Computed values

Br<sub>2</sub>F<sub>4</sub>Rb<sub>2</sub>Se (space group No. 139) was studied in HSE06, where its computed lowest direct band-gap energy E<sub>dir</sub> equals 2.788 eV.

The (010) surface of Mg2ZrO4 (space group C2/m) (5.0 Å film) was studied in r²SCAN+rVV10, where its computed lowest direct band-gap energy E<sub>dir</sub> equals 0.971 eV.

N<sub>2</sub>O<sub>6</sub>Zn (space group No. 205) (under uniaxial strain of -0.8% in the [110] direction) was studied in PBEsol, where its computed lowest direct band-gap energy E<sub>dir</sub> equals 3.406 eV.

AlIn<sub>4</sub>P<sub>3</sub>Sb<sub>2</sub> (space group No. 44) was studied in B3PW91, where its computed lowest direct band-gap energy E<sub>dir</sub> equals 1.037 eV.

As<sub>4</sub>GeMg<sub>2</sub>Sn (space group No. 82) was studied in M06-2X, where its computed lowest direct band-gap energy E<sub>dir</sub> equals 3.620 eV.

Within HSE06, moganite (silicon(IV) oxide) (ε<sub>biax</sub> = +3% in the (100) plane, all other strains zero) is found to have a computed lowest direct band-gap energy E<sub>dir</sub> of 7.768 eV, a total energy per atom referenced to zero strain of 4.317 meV atom⁻¹ and a mean in-plane stress (negative in compression) of 1.986 GPa. In experiments on unstrained SiO2 (P42/mnm), the optical gap is 8.75 eV (single crystal, 290 K, optical absorption threshold).

PbSrHf2O6 (space group P4/mmm) (at 6 GPa) was studied in r2SCAN, where its computed lowest direct band-gap energy E<sub>dir</sub> equals 3.889 eV.

Within WC, CaHF (space group Pmmn) is found to have a computed lowest direct band-gap energy E<sub>dir</sub> of 2.470 eV.

Within r2SCAN, GaN<sub>2</sub>Sc (space group No. 10) (ε<sub>biax</sub> = +2.4% in the (100) plane, all other strains zero) is found to have a computed lowest direct band-gap energy E<sub>dir</sub> of 1.611 eV.

Within HLE17, BaN<sub>2</sub>Zr (space group No. 129) is found to have a computed lowest direct band-gap energy E<sub>dir</sub> of 1.490 eV. Experimentally, it has a smallest direct gap of 1.99 eV (298 K, diffuse reflectance).

Ag<sub>2</sub>Se<sub>2</sub>Sr (space group No. 164) was studied in HSE06, where its computed lowest direct band-gap energy E<sub>dir</sub> equals 1.461 eV.

Within r2SCAN, rocksalt gallium mononitride (space group No. 225) (under biaxial strain of +1.5% in the (110) plane) is found to have a computed lowest direct band-gap energy E<sub>dir</sub> of 2.950 eV. Experiment gives unstrained GaN (2H, P63mc) a band gap of 3.4 eV.

C12H10Cl2ZnN2O4 (space group P-1) was studied in HSE06+D3(BJ), where its computed lowest direct band-gap energy E<sub>dir</sub> equals 4.000 eV.

Within DD-r²SCANH, MgO<sub>2</sub>Zn (space group No. 115) (at p = 10 GPa) is found to have a computed lowest direct band-gap energy E<sub>dir</sub> of 5.175 eV. When MgO2Zn (alloy, P63mc) is measured, the band gap is 4.5 eV (film).

Within HSE12s, AsBe<sub>2</sub>Ge<sub>2</sub>P<sub>3</sub> (space group No. 5) is found to have a computed lowest direct band-gap energy E<sub>dir</sub> of 1.790 eV.

Within mBEEF, the (11-20) surface of CdAl4Sb4S (space group R3m) (4.3 Å film) is found to have a computed lowest direct band-gap energy E<sub>dir</sub> of 2.098 eV.

A (100)-oriented surface of BaS<sub>3</sub> (barium trisulfide) (space group No. 41) (slab thickness = 10.3 Å) was studied in LDA, where its computed lowest direct band-gap energy E<sub>dir</sub> equals 0.975 eV. Experiment gives BaS3 (P-421m) an optical gap of 2.6 eV (give or take 0.1, at room temperature, from a Tauc plot of transmittance, on a polycrystalline film).

Within r2SCAN, LiGeN (space group Pnma) is found to have a computed lowest direct band-gap energy E<sub>dir</sub> of 2.798 eV.

Within GLLB-SC, wurtzite CdTe (space group P63mc) (+1.5% biaxial strain in the (11-20) plane) is found to have a computed lowest direct band-gap energy E<sub>dir</sub> of 1.188 eV. Measurements on CdTe (P63mc) find a band gap of 1.47 eV (film, UV-Vis absorption).

NbOBr2I (space group C2) was studied in HSE06+D3(BJ), where its computed lowest direct band-gap energy E<sub>dir</sub> equals 1.986 eV.

wurtzite beryllium monoxide (under uniaxial strain of -1.2% in the [1-100] direction) was studied in HSE06, where its computed lowest direct band-gap energy E<sub>dir</sub> equals 9.690 eV, its reciprocal of the direction-averaged inverse hole effective mass equals 0.982 m_e, its total energy per atom referenced to zero strain equals 1.364 meV atom⁻¹ and its uniaxial stress (+ tensile, − compressive) equals -5.090 GPa. Experimentally, unstrained BeO (wurtzite, P63mc) has a band gap of 10.6 eV.

K<sub>2</sub>Se<sub>4</sub>TlV (space group No. 121) (uniaxial ε_[001] = +2%, ε<sub>⊥</sub> = 0) was studied in DD-PBE0, where its computed lowest direct band-gap energy E<sub>dir</sub> equals 2.461 eV.

Within LDA, Al<sub>4</sub>As<sub>7</sub>B<sub>3</sub> (space group No. 160) is found to have a computed lowest direct band-gap energy E<sub>dir</sub> of 0.664 eV.

H (hydrogen) (space group No. 139) (at p = 3 GPa) was studied in LDA, where its computed lowest direct band-gap energy E<sub>dir</sub> equals 6.797 eV. Measurements on H2 (solid, P63/mmc) at ambient pressure find a band gap of 15.0 eV (solid molecular hydrogen).

GeSi<sub>4</sub>Sn (space group No. 119) was studied in WC, where its computed lowest direct band-gap energy E<sub>dir</sub> equals 0.194 eV.

Within HSE06, Sr8SnPbO12 (space group R-3) (+2% uniaxial strain along [11-20], other dimensions held) is found to have a computed lowest direct band-gap energy E<sub>dir</sub> of 3.822 eV and a median optical transition energy E<sub>med</sub> of 9.790 eV.

Within HSE06, Bi<sub>2</sub>CaSr<sub>2</sub> (space group No. 36) is found to have a computed lowest direct band-gap energy E<sub>dir</sub> of 0.765 eV.

AlB<sub>4</sub>N<sub>3</sub>P<sub>2</sub> (space group No. 44) was studied in PBEsol, where its computed lowest direct band-gap energy E<sub>dir</sub> equals 0.777 eV.

Within r²SCAN+D4, rhombohedral diindium trioxide (strained +4.5% in shear between [1-100] and [11-20]) is found to have a computed lowest direct band-gap energy E<sub>dir</sub> of 1.787 eV. In experiments on unstrained In2O3 (cubic, Ia-3), the band gap is 2.8 eV.

Cd<sub>3</sub>Hg<sub>2</sub>Se<sub>6</sub>Zn (space group No. 156) (cell parameters taken from Cd<sub>3</sub>Hg<sub>2</sub>ZnS<sub>6</sub>) was studied in HSE06, where its computed lowest direct band-gap energy E<sub>dir</sub> equals 0.977 eV.

Within LDA, GeSi<sub>5</sub> (space group No. 156) is found to have a computed lowest direct band-gap energy E<sub>dir</sub> of 1.513 eV.

Within mTASK, CdInAlSe4 (space group I-4) is found to have a computed lowest direct band-gap energy E<sub>dir</sub> of 2.963 eV.